Simulation summary

| Compound | Space group | Case | Method | Remark | Result | experiment |
|---|---|---|---|---|---|---|
| CaIr2As2 | P4/nmm | - | DFT (r2SCAN) | - | calcium electric field gradient (V_zz) 0.49 ×10²¹ V/m²; Ca-site field-gradient asymmetry parameter 0.00; Ca quadrupolar coupling constant C_Q (absolute value) 0.484 MHz; highest Ca NQR frequency 0.104 MHz | - |
| cubic MgAg(100)/tetragonal AgIn₅Se₈(001) stack | - | - | r2SCAN+rVV10 | this method failed a lab check: work of separation | work of interfacial separation 1.38 J/m^2 | - |
| YSc₂Fe | P2₁/m, monoclinic | Sc 2p level, reference: scandium, in space group 194 | DFT (r2SCAN) | - | binding energy below the Fermi energy 398.25 eV; core-electron binding energy shift (ΔCEBE) -0.05 eV; initial-state contribution to the core-level shift 0.08 eV; core-hole screening contribution to the binding energy shift -0.13 eV | - |
| GdNi2 | Fd-3m | - | DFT (r2SCAN) | - | enthalpy of formation -0.33 eV per atom | - |
| Mg₈Pt₂Ge | C2/m, monoclinic | - | DFT (r2SCAN) | - | electronic density of states at the Fermi level N(E_F) 0.30 per eV per atom | - |
| Ba7In3O2 | Cmmm | - | r2SCAN, with independent particles | - | imaginary refractive index k of the film at 193 nm 0.99; thin-film refractive index (n) at λ = 193 nm 0.93 | - |
| LiCl·H2O | Cmcm | N on O's site | r2SCAN with HSE06 band edges | further charges may be stable | number of unpaired spins in charge state +3 0.00; number of unpaired spins in charge state +1 0.00; number of unpaired spins in charge state 0 1; number of unpaired spins in charge state -1 0.00 | - |
| In₂AlCrSe₆ | C2/c, monoclinic | - | DFT (r2SCAN) | - | energy separation to the next valence band of the same spin 0.03 eV | - |
| Sr₂HgSn | Fm3̄m, cubic | temperature: 600, bands: hse06, carriers: holes, doping: 19 | strained cells' levels (r2SCAN, without spin-orbit coupling) | - | deformation potential E_def of the valence band 0.3 eV | - |
| Sr3Cu9Si2 | Immm | - | DFT (r2SCAN) | - | mean Sr Bader volume 19.6 Å^3; mean Cu Bader volume 17.3 Å^3; mean Si Bader volume 20.1 Å^3 | - |
| ordered Ta₀.₅Nb₀.₅W₃ | P4/mmm, tetragonal | - | MACE-MPA-0 (machine-learned potential) | - | VRH shear modulus G 130.0 GPa; VRH-averaged elastic modulus E 346.9 GPa; elastic tensor component C11 511.0 GPa; elastic tensor component C12 296.8 GPa; elastic tensor component C13 235.3 GPa; elastic tensor component C33 572.9 GPa | - |
| Ba₄Ta₂O₉ | P6₃/m, hexagonal | - | DFT (r2SCAN) | - | V/N 17.7 A^3/atom | volume = 17.83 Å³/atom (diffraction) |
| C₈H₈HgN₄S₂ | Fdd2, orthorhombic | - | r2SCAN with spin–orbit coupling | - | hole-band spin splitting 0.00 meV; energy separation of the spin-split conduction bands 0.00 meV | - |
| CmSe₂ | P4/nmm, tetragonal | bromine dopant on a selenium site (8-fold site), 1 out of 16 | DFT (PBEsol) | - | ΔE_sub -0.11 eV | - |
| PaSBr3 | C2/m | - | r2SCAN+rVV10 | - | protactinium electric field gradient (V_zz) -33.6 ×10²¹ V/m²; Pa-site field-gradient asymmetry parameter 0.21; sulfur electric field gradient (V_zz) 1.46 ×10²¹ V/m²; S-site field-gradient asymmetry parameter 0.43; S quadrupolar coupling constant C_Q (absolute value) 2.44 MHz; highest S NQR frequency 1.26 MHz | - |
| Zn(0001) on TiN(110) (rock salt type) | - | - | r2SCAN+rVV10 | - | work of separation (WoS) 2.22 J/m^2; adhesion energy W_ad (capped at twice the metal's surface energy) 1.15 J/m^2; Young contact angle θ_Y 0 degrees; separation between the metal and substrate slabs 2.24 Å | - |